Simulation summary

CH4N2Se (Pnma) by PET-OMat-S+D3(BJ) (machine-learned potential) => V/N 11.4 Å3/atom
Ag2HfBr6 (R-3) by r2SCAN+rVV10 => V/N 27.8 Å3/atom
CuMg2AlS4 (I-4) by AM05 => V/N 20.3 Å3/atom
ScTiFeCo (F-43m) by r²SCAN => V/N 14.1 Å3/atom
CaB2O4 (calcium metaborate) (P21/c) by r²SCAN => V/N 9.0 Å3/atom [experimental value: CaB2O4 (Pccn): volume = 10.35 Å³/atom (diffraction)]
BaTbNpO6 (P-31c) by r²SCAN => V/N 17.8 Å3/atom
AuScO2 (R-3m) by PBEsol+U => V/N 13.5 Å3/atom
NbW3Se5Te3 (P3m1), +3% uniaxial strain along [0001] by rVV10 => V/N 24.2 Å3/atom
MnIr2 (Immm) by r²SCAN => V/N 13.8 Å3/atom
Rb2NiBr2Cl2 (Cmmm) by r2SCAN+U+rVV10 => V/N 33.8 Å3/atom
Y3GaC3 (Pmma) by r²SCAN => V/N 17.8 Å3/atom
Ga6AlP6As (R3m), at 2 GPa by SevenNet-0+D3(BJ) (machine-learned potential) => V/N 20.0 Å3/atom
Y6C2NO3 (C2/m) by HSE06 => V/N 14.8 Å3/atom
K2TaH7 (C2/c) by r²SCAN => V/N 11.3 Å3/atom
InGaP2 (F-43m) by HSE06 => V/N 23.0 Å3/atom
In3O4I (P4/mmm) by MACE-MPA-0 (machine-learned potential) => V/N 16.8 Å3/atom
LaAuH (P4/nmm) by r²SCAN => V/N 19.4 Å3/atom
Mg2AuInS4 (I-42m), +2% biaxial strain in the (001) plane by r²SCAN => V/N 23.5 Å3/atom
Co2AlGe2 (P-3m1) by BLYP => V/N 14.6 Å3/atom
Rb2KTlI4 (P2/m) by PBEsol => V/N 45.1 Å3/atom
BeCd3Se2Te2 (Fmm2) by SG4 => V/N 27.6 Å3/atom
Ta4TeSe (P4mm) by r2SCAN+D4 => V/N 20.4 Å3/atom
Sn4S5 (I4/m) by r2SCAN+rVV10 => V/N 24.0 Å3/atom
Ga4P2AsSb (Pmm2) by r²SCAN => V/N 22.8 Å3/atom
LiDy2CuO2Se2 (P-4m2) by r²SCAN => V/N 16.4 Å3/atom
RbMgInF4 (I4mm) by SevenNet-l3i5 (machine-learned potential) => V/N 17.3 Å3/atom
Cu2ZnSiS4 (CZSiS) (Pc), -1.5% biaxial strain in the (001) plane by PBEsol => V/N 17.3 Å3/atom [experimental value: unstrained Cu2ZnSiS4 (Pmn21): volume = 18.26 Å³/atom (296 K, diffraction)]
CsVIO6 (P312) by r²SCAN => V/N 17.2 Å3/atom
CaCdSe2 (P4/nmm) by HSEsol => V/N 23.8 Å3/atom
Ag5F2 (C2/m) by r²SCAN => V/N 15.6 Å3/atom
Os2TaGa (Fm-3m) by PBEsol => V/N 14.7 Å3/atom
Mg2CuAgSb2 (I-4c2) by r²SCAN => V/N 21.0 Å3/atom